{"formula": "BaY₂Si₃O₁₀", "sg": "P4/mmm", "xc": "r²SCAN", "volume [Å³ per atom]": 10.8, "lab value": "BaY2Si3O10 (P21/m): volume 13.51 Å³/atom (293 K, diffraction)"}
{"formula": "Na₂CdZnP₂", "sg": "Pmmn", "xc": "r²SCAN", "electron effective mass [electron masses]": 0.13}
{"formula": "Mn₃Ir₄", "sg": "I4/mmm", "xc": "r²SCAN", "density [g/cm³]": 16.19, "energy above competing phases [meV/atom]": 21, "cohesive energy [eV/atom]": 5.84, "states at Fermi level [per eV per atom]": 0.63}
{"formula": "beta-SbO₂", "xc": "PBEsol, Reuss's bound at 300 K", "Reuss bulk modulus at 300 K by PBEsol [GPa]": 75, "lab value": "bulk modulus 105 GPa (powder, 296 K, synchrotron XRD in a diamond anvil cell)"}
{"formula": "NbReB", "sg": "Cmcm", "xc": "r²SCAN", "density [g/cm³]": 12.87, "energy above competing phases [meV/atom]": 84, "cohesive energy [eV/atom]": 7.25, "states at Fermi level [per eV per atom]": 0.56}
{"formula": "CaLaNi₄", "sg": "P6₃mc", "xc": "r²SCAN", "density [g/cm³]": 7.27, "energy above competing phases [meV/atom]": 44, "cohesive energy [eV/atom]": 4.27, "states at Fermi level [per eV per atom]": 1.01}
{"formula": "Pt₅SbP", "sg": "P4/mmm", "xc": "r²SCAN", "magnetic moment [μB per atom]": 0.00}
{"formula": "SnSi₃", "sg": "P3m1", "case": "ε_biax = -0.8% in the (0001) plane", "xc": "PET-OMat-S (machine-learned potential)", "energy relative to the unstrained cell [meV/atom]": 1.464, "mean in-plane stress, positive in tension [GPa]": -1.236}
{"formula": "Mo₂SeS₃", "sg": "Cm", "case": "two-dimensional structure, layer count 2", "xc": "MACE-MPA-0+D3(BJ) (machine-learned potential)", "cleavage energy [J/m²]": 0.57}
{"formula": "CsAgIBr", "sg": "Cmcm", "xc": "HSE06", "theoretical least direct gap [eV]": 3.54, "theoretical band gap with spin-orbit coupling [eV]": 3.39}
{"formula": "ReGa2", "sg": "P63/mmc", "xc": "PET-OMat-S (machine-learned potential)", "volume [Å³ per atom]": 16.5}
{"formula": "hcp Os", "case": "(101̄0) face, d_slab = 9.4 Å", "xc": "r²SCAN", "work function [eV]": 5.05, "lab value": "work function 5.34 eV (single crystal, (10-10) face)"}